Simulation summary

Crystal; Symmetry; Case; Functional; Remark; Result; experiment
strontium silver bismuth selenide (SrAgBiSe3); P21/m, monoclinic; neutral selenium vacancy (next to 1 Ag, 2 Bi and 3 Sr), 24-atom supercell, referenced to the pure elements; optB86b-vdW; doubtful: it includes the strain energy of another functional's geometry; formation energy 2.03 eV; -
MgGa(CN2)2F; P-1; -; r2SCANh; -; "electronic permittivity 3.17; lowest optical vibration at Γ 130 cm⁻¹; highest vibration at Γ, with the longitudinal shift 2322 cm⁻¹"; -
cesium calcium neptunium oxide (Cs4CaNp3O12); Im-3m, cubic; -; r2SCAN+U; -; "mean Bader charge (Cs) 0.84 e; mean Bader charge (Ca) 1.66 e; mean Bader charge (Np) 2.81 e; mean Bader charge (O) -1.12 e"; -
Y5Mg16Cu5; Cmcm; -; r2SCAN; -; "states at the Fermi level per eV per atom of its element (Y 4d) 1.13; states at the Fermi level per eV per atom of its element (Cu 3d) 0.072"; -
beryllium lithium tin sulfide (BeLi2SnS4); I-4, tetragonal; -; PBEsol; -; volume 19.4 Å³ per atom; -
BaYAuTeSe2; Cmcm, orthorhombic; hole carriers; HSE06 + spin-orbit coupling; -; "Seebeck coefficient at 600 K (doping 1e+18 per cm³) 548 μV/K; Seebeck coefficient at 600 K (doping 1e+19 per cm³) 351 μV/K; Seebeck coefficient at 600 K (doping 1e+20 per cm³) 165 μV/K; Seebeck coefficient at 600 K (doping 1e+21 per cm³) 49 μV/K"; -
barium hafnium titanium oxide (Ba2HfTiO6); P4mm, tetragonal; hafnium-on-barium antisite; r2SCAN with HSE06 band edges; further charges may be stable; emission width at 300 K (hole capture at charge +1) 0.65 eV; -
Si2S3O; C2, monoclinic; -; PBEsol; -; volume 20.1 Å³ per atom; -
cesium thulium tin chloride (CsTmSnCl6); P312, trigonal; -; r2SCAN+rVV10; -; "electron density of states mass 2.4 m_e; effective density of conduction states at 300 K 9.5e+19 per cm³; distance to the next conduction band 0.13 eV; hole mass 11 m_e; hole density of states mass 11 m_e; effective density of valence states at 300 K 9.2e+20 per cm³"; -
Ti2Pd5Pt; Pbam; -; r2SCAN; -; "unscreened plasma energy of free electrons 2.56 eV; lowest plasmon 9.16 eV; sunlight absorbed by an opaque piece 37 %; daylight through a 10 nm film 9 %; width of hyperbolic range 0.00 eV; mean interband ε2 from 800 to 2500 nm 29"; -
Tb5S7; C2/m; -; r2SCAN; -; resistivity times mean free path along worst axis 285 ×10⁻¹⁶ Ω m²; -
intermetallic Co7Pd2; P-31m, trigonal; -; r2SCAN; -; "density 9.712 g/cm³; mean distance to the nearest neighbour 2.472 Å; lattice constant a 4.450 Å; lattice constant c 6.234 Å; mean distance from the Co site to its 12 nearest neighbours 2.553 Å"; -
yttrium magnesium ruthenium boride (Y2MgRu5B2); P4/mbm, tetragonal; -; r2SCAN; -; "reflectance (450 nm) 40 %; reflectance (550 nm) 48 %; reflectance (633 nm) 61 %; reflectance (650 nm) 62 %"; -
Lu(SeO3)F; P21/m; F vacancy; HSE06; further charges may be stable; "transition level above valence band (+1/0) 4.15 eV; transition level below conduction band (+1/0) 1.27 eV"; -
intermetallic Ti3MoMn4; P4/mmm, tetragonal; -; r2SCAN; -; "states at the Fermi level per eV per atom of its element (Ti 3d) 0.34; states at the Fermi level per eV per atom of its element (Mo 4d) 0.19; states at the Fermi level per eV per atom of its element (Mn 3d) 0.50"; -
Lu2O2S; P-3m1, trigonal; -; G0W0 with the Bethe-Salpeter equation (from r2SCAN); -; "calculated optical gap by G0W0 and the Bethe-Salpeter equation 4.54 eV; energy of the lowest direct exciton by G0W0 and the Bethe-Salpeter equation 4.58 eV; calculated binding energy of the exciton that the optical gap counts 0.23 eV"; optical gap = 4.48 eV (at an unstated temperature, by diffuse reflectance, on a powder)